Within HSE06+SOC, n-type conduction in GaP is found to have a S at carrier concentration 1e+18 cm⁻³ and T = 600 K of -615 uV/K, a S at carrier concentration 1e+19 cm⁻³ and T = 600 K of -417 uV/K, a S at carrier concentration 1e+20 cm⁻³ and T = 600 K of -226 uV/K and a S at carrier concentration 1e+21 cm⁻³ and T = 600 K of -95 uV/K.
orthorhombic LaOS (space group Cmce, orthorhombic) was studied in DFT (r2SCAN), where its atomic volume equals 19.6 Å^3/atom. As measured, it has a volume of 19.43 Å³/atom (diffraction).
Within r2SCAN+SOC, monoclinic AuCu₃Pd (space group C2/c, monoclinic) is found to have a D(E) averaged from about 0.2 eV below to about 0.2 eV above E_F of 0.295 states/eV per atom.
Within DFT (r2SCAN), matlockite (ClFPb) (space group P4/nmm, tetragonal) is found to have a K/G of 2.59, a longitudinal wave velocity of 3.41 km s⁻¹, a transverse speed of sound of 1.72 km s⁻¹, a mean sound speed of 1.93 km s⁻¹, a θ_D of 210 K and a minimum lattice thermal conductivity κ_min of 0.51 W m⁻¹ K⁻¹.